Computed values

As2 Nb1 (space group P6₄22)
functional: r2SCAN
volume: 16.8 Å³ per atom
measured: As2 Nb1 (C2/m): volume 18.01 Å³/atom (295 K, diffraction)

F6 Fr2 Tl1 Y1 (space group Fm3̄m)
functional: r2SCAN
volume: 22.8 Å³ per atom

F3 Fe1 Na1 (space group Cmcm), uniaxially strained by -1% along [010]
functional: SevenNet-0 (machine-learned potential)
volume: 12.4 Å³ per atom
measured: unstrained F3 Fe1 Na1 (Cmcm): volume 11.95 Å³/atom (300 K, diffraction)

B3 Re2 (space group P6̄m2)
functional: r2SCAN
volume: 9.7 Å³ per atom

VMo2 (space group Cmcm)
functional: r2SCAN
volume: 14.8 Å³ per atom

Sn2Se3 (space group Pnma)
functional: r2SCAN
volume: 28.2 Å³ per atom

In1 La2 O2 (space group I4/mmm), ε_biax = +1.6% in the (001) plane
functional: PET-OMAD-S (machine-learned potential)
volume: 23.6 Å³ per atom

Pt1 S6 Te2 (space group C2/m)
functional: HSE06+D3(BJ)
volume: 22.5 Å³ per atom

orthorhombic WSnO₄
functional: PET-OMat-S (machine-learned potential)
volume: 14.3 Å³ per atom
measured: volume 13.65 Å³/atom (diffraction)

AlAsO4 (space group I41/amd)
functional: vdW-DF-cx
volume: 10.2 Å³ per atom
measured: AlAsO4 (P3121): volume 13.66 Å³/atom (diffraction)

Sc1 Zn3 (space group Pm3̄m)
functional: PBEsol
volume: 16.1 Å³ per atom

Cs8In6Si7O26 (space group P1)
functional: r2SCANh
volume: 16.8 Å³ per atom

PdInSb (space group P42/mmc)
functional: r2SCAN+rVV10
volume: 22.4 Å³ per atom

Li1 Nb1 O6 Sc2 (space group R3)
functional: LDA
volume: 11.0 Å³ per atom

Ca1 Y8 (space group I4/mmm)
functional: r2SCAN
volume: 34.0 Å³ per atom

Li1 Nb1 Se3 (space group R3c)
functional: PBEsol
volume: 21.5 Å³ per atom

Co2PdPt8 (space group C2/m)
functional: r2SCAN
volume: 14.7 Å³ per atom

Pt1 Si2 Zr1 (space group R3̄m)
functional: PET-OMat-S (machine-learned potential)
volume: 16.7 Å³ per atom

SrCu5 (space group F-43m)
functional: WC
volume: 14.7 Å³ per atom
measured: SrCu5 (P6/mmm): volume 16.21 Å³/atom (diffraction)

PtTe2 (space group Pa-3)
functional: r2SCAN
volume: 24.5 Å³ per atom
measured: PtTe2 (P-3m1): volume 24.43 Å³/atom (diffraction)

Ag8 Ga2 Zn3 (space group C2/m)
functional: r2SCAN
volume: 17.4 Å³ per atom

Al4 As4 Ga1 In1 P2 (space group Cm), ε_biax = +1% in the (100) plane
functional: PBEsol
volume: 23.1 Å³ per atom

Cu4 Y1 Zn8 (space group I4/mmm)
functional: r2SCAN
volume: 14.2 Å³ per atom

Ca7 N6 Ti1 (space group Ibam)
functional: r2SCAN
volume: 16.4 Å³ per atom

Ti8W2Os (space group C2/m)
functional: r2SCAN
volume: 16.2 Å³ per atom

Sn1 Zr1 (space group Cmcm)
functional: r2SCAN
volume: 23.1 Å³ per atom

O2 Pb1 (space group Pnnm)
functional: MS1
volume: 14.5 Å³ per atom
measured: O2 Pb1 (P42/mnm): volume 13.88 Å³/atom (diffraction)

IrPS (space group P213)
functional: r2SCAN+D3(BJ)
volume: 15.0 Å³ per atom

Fe1 Nb8 Rh23 (space group P4/mmm)
functional: PBEsol
volume: 14.2 Å³ per atom

V2GeN (space group R-3m)
functional: r2SCAN
volume: 12.1 Å³ per atom

InGaTe (space group Cmcm)
functional: r2SCAN+rVV10
volume: 29.6 Å³ per atom

Ga4 V5 (space group P6₃/mcm)
functional: r2SCAN
volume: 14.3 Å³ per atom